{"compound": "LuHfN", "space_group": "P6̄m2", "method": "PBEsol", "average volume per atom [Å³/atom]": 16.2}
{"compound": "cubic double perovskite Sr₂MnWO₆", "method": "r²SCAN+U", "mean Sr Bader volume [Å^3]": 16.7, "mean Mn Bader volume [Å^3]": 8.9, "mean W Bader volume [Å^3]": 8.2, "mean O Bader volume [Å^3]": 13.4}
{"compound": "Sr3ZnO", "space_group": "Pm-3m", "method": "r²SCAN", "lowest Γ-point phonon frequency excluding acoustic modes (imaginary reported as negative) [cm-1]": 73.49}
{"compound": "MgZnPtO₄", "space_group": "Imma", "method": "r²SCAN", "distance to the convex hull [meV/atom]": 0.0, "cohesive energy per atom [eV atom⁻¹]": 4.54, "crystallographic density D_x [g/cm3]": 7.53, "formation energy per atom including spin-orbit coupling [eV atom⁻¹]": -1.659}
{"compound": "Y₈PtAg₂", "space_group": "C2/m", "method": "r²SCAN", "minimum yttrium–silver bond distance d_min [angstrom]": 2.87, "minimum yttrium–platinum bond distance d_min [angstrom]": 2.93}
{"compound": "2H-MoS2", "space_group": "P63/mmc", "method": "r²SCAN+rVV10 shifted to the HSE06 gap", "ordinary refractive index at 589 nm": 5.16, "index of refraction along c at a wavelength of 589 nm": 3.11, "observed": "refractive index 4.336 (molybdenite, in the basal plane), refractive index 4.7 (molybdenite, at 589.3 nm)"}
{"compound": "Ac₂NiCoO₆", "space_group": "R3̄", "method": "HSE06", "calculated VBM–CBM gap [eV]": 0.76}
{"compound": "ZrV2O5", "space_group": "P21/c", "method": "HSE06", "magnetization M [μB per atom]": 0.00}
{"compound": "SrAl₂Te₄", "space_group": "P4/nbm", "method": "HSE06", "electronic contribution to the dielectric constant": 6.51, "index of refraction": 2.55, "birefringence Δn": 0.263, "optical reflectivity at photon energies below E_g": 0.191, "high-frequency polarizability α_∞ [Å³ per formula unit]": 35.7}
{"compound": "Mg3Pt2Au", "space_group": "P4/mmm", "system": "+0.75% biaxial strain in the (110) plane", "method": "PBEsol", "remark": "without LO-TO splitting", "highest optical phonon frequency at Γ [cm-1]": 313}
{"compound": "Tl₃Hg₂PaSe₆", "space_group": "C2/m", "method": "r²SCAN+rVV10", "principal EFG component V_zz at the Pa site [×10²¹ V/m²]": -20.6}
{"compound": "Ni₄NbWAl₆", "space_group": "C2/m", "method": "HSE06", "E_form [eV atom⁻¹]": -0.40}
{"compound": "AlO", "space_group": "Immm", "method": "r²SCANh", "calculated VBM–CBM gap [eV]": 2.79}
{"compound": "Ni₂CoGe", "space_group": "I4/mmm", "method": "r²SCAN", "minimum Co–Co interatomic distance [angstrom]": 2.49, "minimum nickel–germanium bond distance d_min [angstrom]": 2.49}
{"compound": "InGa₂BN₄", "space_group": "R3m", "method": "SevenNet-l3i5 (machine-learned potential)", "remark": "without LO-TO splitting", "highest optical phonon frequency at Γ [cm-1]": 1130}
{"compound": "Pd5PtAg6", "space_group": "Immm", "method": "r²SCAN", "electronic density of states N(E_F) with SO coupling [per eV per atom]": 0.37}
{"compound": "Pm-3m NdHg(110) on P4/nmm LaOF(001)", "method": "r²SCAN+rVV10", "shortest nearest-neighbour distance across the interface [angstrom]": 2.30, "interface dipole [eV]": 0.126}
{"compound": "ZrAuAl2", "system": "(001) film, about 13 Å thick (on the ordered crystal's own axes), with Ga for the outermost Al", "method": "r²SCAN", "WF [eV]": 4.49}
{"compound": "WOCl3", "space_group": "P42/mnm", "method": "r²SCAN+U+rVV10 shifted to the HSE06 gap", "ordinary refractive index at 589 nm": 2.48, "index of refraction along c at a wavelength of 589 nm": 2.60}
{"compound": "rock-salt InN", "space_group": "Fm-3m", "method": "r²SCAN+D3(BJ)", "average volume per atom [Å³/atom]": 12.5, "observed": "InN (P63mc): volume 15.39 Å³/atom (diffraction)"}
{"compound": "CsLaSnI₆", "space_group": "P312", "method": "r²SCAN+rVV10", "average volume per atom [Å³/atom]": 50.9}
{"compound": "V₂O₃F", "space_group": "Cmcm", "method": "HSE06", "calculated VBM–CBM gap [eV]": 1.99}
{"compound": "KErSnCl6", "space_group": "P312", "method": "r²SCAN+rVV10", "valence-band separation E_v1 − E_v2 [eV]": 1.37}
{"compound": "LaTiS₃", "space_group": "Pnma", "method": "r²SCAN", "distance to the convex hull [meV/atom]": 15, "cohesive energy per atom [eV atom⁻¹]": 5.56, "crystallographic density D_x [g/cm3]": 4.62}
{"compound": "ZrNI", "space_group": "R3̄m", "system": "conduction-band electrons", "method": "r²SCAN + spin-orbit coupling", "remark": "The undoped crystal's own electrons and holes change the coefficient by 10 μV/K or more up to 10¹⁸ per cm³ at 600 K and up to 10¹⁹ at 900 K, and the second set's often at heavier doping and lower temperature too. Those values hang on the gap, and on giving electrons and holes the same relaxation time. r2SCAN usually makes a gap too narrow. HSE06 gives these bands a gap of 1.07 eV", "peak relaxation-time-normalized power factor at 300 K [×10¹⁰ W/(m K² s)]": 12, "peak relaxation-time-normalized power factor at 600 K [×10¹⁰ W/(m K² s)]": 23, "peak relaxation-time-normalized power factor at 900 K [×10¹⁰ W/(m K² s)]": 35}
{"compound": "AgTi₄(PO₄)₆", "space_group": "P1̄", "method": "r²SCAN", "elastic stiffness C45 [GPa]": -10.8, "elastic stiffness C46 [GPa]": -0.4, "elastic stiffness C56 [GPa]": 11.5}
{"compound": "RbK₂Sn₂Br₇", "space_group": "Imm2", "method": "r²SCAN+rVV10", "average electron effective mass [m0]": 0.34}
{"compound": "KB₃O₅", "space_group": "P2₁/c", "method": "PBE", "E_form [eV atom⁻¹]": -2.42, "observed": "K2B6O10 (phase not stated): formation enthalpy -1107.4 kcal/mol (polycrystal, 298 K, solution calorimetry)"}
{"compound": "PbSe(110) [Fm3̄m] with a ScPtSb(110) [F4̄3m] overlayer", "method": "r²SCAN+rVV10 with HSE06 band edges", "valence band lineup (film measured from the substrate) [eV]": 1.13, "conduction band lineup (film measured from the substrate) [eV]": 1.60}
{"compound": "non-crystalline aluminum hafnium oxynitride (Hf/(Al+Hf) = 0.43, N/(N+O) = 0.05)", "method": "r²SCAN+rVV10", "remark": "a learned potential made the glass", "dens. [g/cm3]": 6.463, "E [GPa]": 163.388, "⟨CN_cation⟩": 5.444, "average bond length d_avg [angstrom]": 1.969, "formation energy per atom [eV atom⁻¹]": -3.339}
{"compound": "SrPtSbO6", "space_group": "P312", "method": "r²SCAN", "hyperbolic bandwidth [eV]": 0.21, "average interband contribution to Im(ε) in the 800–2500 nm range": 2.1}
{"compound": "Zr₄AuZn₅", "space_group": "C2/m", "method": "r²SCAN", "E_form [eV atom⁻¹]": -0.33}